Simulation summary

| formula | space group | system | method | theoretical band gap [eV] | observed |
|---|---|---|---|---|---|
| MgZn3O4 | P-43m | - | r²SCANh | 2.73 | Mg0.25Zn0.75O (alloy, wurtzite, P63mc): band gap 3.8 eV (film, 300 K, optical absorption) |
| cubic Zr₆GeSb | Pm-3 | on the lattice of Nb6GeSb | r2SCAN meta-GGA | 0.00 | - |
| nevskite (BiSe) | P-3m1 | +1.5% uniaxial strain along [1-100] | r²SCAN+D3(BJ) | 0.00 | - |
| cubic MgZnCo₄S₈ | F-43m | -3% biaxial strain in the (111) plane | HSE06 hybrid DFT | 1.48 | - |